First-principles data

* Cd₂Ir₂O₇ in Fd-3m, cubic: r2SCAN meta-GGA (remark: the magnetic order is undecided) highest magnetic moment on any atom 0.46 μB, net magnetization 0.08 T, magnitude of the spin polarisation of the Fermi-level density of states 32 %, E(lowest non-FM order) − E(FM) -4 meV per magnetic atom
* Ba₁₅Sr₈EuAs₁₆ in P1, triclinic: r2SCANh highest magnetic moment on any atom 6.92 μB, net magnetization 0.05 T
* TlBiNiMnO₆ in Pc, monoclinic: r2SCAN+U highest magnetic moment on any atom 2.73 μB, net magnetization 0.52 T, E(lowest non-FM order) − E(FM) 17 meV per magnetic atom
* FeTi₂SbO₈ in C2/m, monoclinic: r2SCAN+U highest magnetic moment on any atom 4.03 μB, net magnetization 0.00 T, E(lowest non-FM order) − E(FM) -6 meV per magnetic atom
* Ca3NiMnO6 in R-3c: r2SCAN+U (remark: the magnetic order is undecided) highest magnetic moment on any atom 2.58 μB, net magnetization 0.09 T, E(lowest non-FM order) − E(FM) -15 meV per magnetic atom; vs experiment: ordered moment = 2.2 μB (for Mn, neutron powder diffraction)
* CrTe₅ in P2/m, monoclinic: r2SCAN meta-GGA (remark: the magnetic order is undecided) highest magnetic moment on any atom 3.06 μB, net magnetization 0.00 T, magnitude of the spin polarisation of the Fermi-level density of states 0.00 %, E(lowest non-FM order) − E(FM) -1 meV per magnetic atom
* Pb₄Ni₄O₁₃ in F-43m, cubic: r2SCAN meta-GGA highest magnetic moment on any atom 0.57 μB, net magnetization 0.17 T, magnitude of the spin polarisation of the Fermi-level density of states 35 %, E(lowest non-FM order) − E(FM) 13.4 meV per magnetic atom
* Ca2VO3 in P-3m1: r2SCAN+U highest magnetic moment on any atom 2.22 μB, net magnetization 0.00 T, E(lowest non-FM order) − E(FM) -101 meV per magnetic atom
* NiVF₆ in R-3, rhombohedral: r2SCAN+rVV10 highest magnetic moment on any atom 1.71 μB, net magnetization 0.00 T
* CrZn16Sn15Sb16As16 in P1: r2SCAN+rVV10 highest magnetic moment on any atom 2.97 μB, net magnetization 0.00 T, E(lowest non-FM order) − E(FM) -15 meV per magnetic atom
* Co₅Ga₈ in I4₁/a, tetragonal: r2SCAN meta-GGA highest magnetic moment on any atom 0.83 μB, net magnetization 0.00 T, magnitude of the spin polarisation of the Fermi-level density of states 0.00 %
* KLaMnWO₆ in P2₁, monoclinic: HSE06 hybrid DFT highest magnetic moment on any atom 4.20 μB, net magnetization 0.00 T, E(lowest non-FM order) − E(FM) -5 meV per magnetic atom
* MnFeHfN₃ in Imm2, orthorhombic: r2SCAN meta-GGA (remark: the magnetic order is undecided) highest magnetic moment on any atom 3.30 μB, net magnetization 1.37 T, magnitude of the spin polarisation of the Fermi-level density of states 44 %, E(lowest non-FM order) − E(FM) 3 meV per magnetic atom
* Sc23MoSe24S24 in P1: r2SCAN meta-GGA (remark: the magnetic order is undecided) highest magnetic moment on any atom 1.90 μB, net magnetization 0.02 T, E(lowest non-FM order) − E(FM) 0.0 meV per magnetic atom
* Sr₂As in P2₁/c, monoclinic: r2SCAN+rVV10 highest magnetic moment on any atom 0.07 μB, net magnetization 0.00 T
* Mn₂SiN₃ in Cmc2₁, orthorhombic: r2SCAN meta-GGA highest magnetic moment on any atom 3.50 μB, net magnetization 0.00 T, magnitude of the spin polarisation of the Fermi-level density of states 0.00 %, E(lowest non-FM order) − E(FM) -249 meV per magnetic atom
* Mn₃Co₄Pd in Amm2, orthorhombic: r2SCAN meta-GGA highest magnetic moment on any atom 3.59 μB, net magnetization 2.16 T, magnitude of the spin polarisation of the Fermi-level density of states 14 %, E(lowest non-FM order) − E(FM) 85 meV per magnetic atom
* BiRu2O6 in P-31m: r2SCAN meta-GGA highest magnetic moment on any atom 1.29 μB, net magnetization 0.00 T, E(lowest non-FM order) − E(FM) -39 meV per magnetic atom
* NdFe12B6 in R-3m: r2SCAN meta-GGA (remark: 4f moments left out) highest magnetic moment on any atom 2.59 μB, net magnetization 1.49 T, magnitude of the spin polarisation of the Fermi-level density of states 30 %, E(lowest non-FM order) − E(FM) 100 meV per magnetic atom; vs experiment: saturation magnetisation = 1.01 T (SrNi12B6 type, metastable, 4.2 K)
* full-Heusler Co₂ZrSn: r2SCAN meta-GGA highest magnetic moment on any atom 1.25 μB, net magnetization 0.38 T, magnitude of the spin polarisation of the Fermi-level density of states 100 %, E(lowest non-FM order) − E(FM) 119 meV per magnetic atom; vs experiment: saturation moment per atom = 0.45 μB (polycrystal, SQUID magnetometry)
* FeBSe₃ in C2/m, monoclinic: r2SCAN+rVV10 highest magnetic moment on any atom 1.82 μB, net magnetization 0.00 T, magnitude of the spin polarisation of the Fermi-level density of states 0.00 %, E(lowest non-FM order) − E(FM) -37 meV per magnetic atom
* Co2GeAs in P-6m2: r2SCAN meta-GGA (remark: the magnetic order is undecided) highest magnetic moment on any atom 0.52 μB, net magnetization 0.00 T, magnitude of the spin polarisation of the Fermi-level density of states 0.00 %, E(lowest non-FM order) − E(FM) -1 meV per magnetic atom
* CrGa2 in P4/mmm: r2SCAN meta-GGA highest magnetic moment on any atom 2.68 μB, net magnetization 0.00 T, magnitude of the spin polarisation of the Fermi-level density of states 0.00 %, E(lowest non-FM order) − E(FM) -187 meV per magnetic atom
* Be11CrO12 in P42/mmc: r2SCAN+U highest magnetic moment on any atom 2.75 μB, net magnetization 0.00 T, E(lowest non-FM order) − E(FM) -519 meV per magnetic atom
* Na₂US₃ in C2/m, monoclinic: r2SCAN meta-GGA (remark: the magnetic order is undecided) highest magnetic moment on any atom 1.94 μB, net magnetization 0.17 T, magnitude of the spin polarisation of the Fermi-level density of states 100 %, E(lowest non-FM order) − E(FM) 0.0 meV per magnetic atom
* TcTe₇S₄O₂₇Cl in P1, triclinic: r2SCAN+rVV10 (remark: the magnetic order is undecided) highest magnetic moment on any atom 2.22 μB, net magnetization 0.08 T, E(lowest non-FM order) − E(FM) 0.0 meV per magnetic atom
* La5Sb3 in P63/mcm: r2SCAN meta-GGA (remark: the magnetic order is undecided) highest magnetic moment on any atom 0.30 μB, net magnetization 0.08 T, magnitude of the spin polarisation of the Fermi-level density of states 16 %, E(lowest non-FM order) − E(FM) 2 meV per magnetic atom
* Fe3Ge in I4/mmm: r2SCAN meta-GGA highest magnetic moment on any atom 2.76 μB, net magnetization 1.85 T, magnitude of the spin polarisation of the Fermi-level density of states 17 %, E(lowest non-FM order) − E(FM) 103 meV per magnetic atom; vs experiment: Fe3Ge (P63/mmc): net moment = 1.5 μB/atom (by magnetisation measurements); Fe3Ge (Pm-3m): ordered moment = 2.2 μB (for Fe, by magnetisation measurements)
* Nb3VNi2 in Fmm2: r2SCAN meta-GGA highest magnetic moment on any atom 1.23 μB, net magnetization 0.12 T, magnitude of the spin polarisation of the Fermi-level density of states 3 %, E(lowest non-FM order) − E(FM) 13 meV per magnetic atom
* Ni₇(PO₄)₆ in P-1, triclinic: r2SCAN+U (remark: the magnetic order is undecided) highest magnetic moment on any atom 1.69 μB, net magnetization 0.30 T, magnitude of the spin polarisation of the Fermi-level density of states 100 %, E(lowest non-FM order) − E(FM) 2 meV per magnetic atom
* Ni5Fe6TiO16 in P2/m: r2SCAN+U highest magnetic moment on any atom 3.96 μB, net magnetization 0.00 T, E(lowest non-FM order) − E(FM) -169 meV per magnetic atom
* Mn2IrPd3Zn3 in P-1: r2SCAN meta-GGA highest magnetic moment on any atom 3.82 μB, net magnetization 0.00 T, magnitude of the spin polarisation of the Fermi-level density of states 0.00 %, E(lowest non-FM order) − E(FM) -144 meV per magnetic atom